First-principles data

Crystal	Space group	System	Functional	Volume [A^3/atom]	expt.
CuC4N2H4Cl2	C2/m	at 6 GPa	HSE06+D3(BJ)	9.7	CuC4N2H4Cl2 (C2/m) at ambient pressure: volume = 11.75 Å³/atom (295 K, diffraction)
SrY$_3$Zn$_2$	P4/mmm	-	PET-OMAD-S (machine-learned potential)	27.5	-
Sr2Pd6BiSb	C2/m	-	DFT-r2SCAN	23.1	-
HfAlSi	P3$_2$12	-	DFT-PBEsol	17.0	-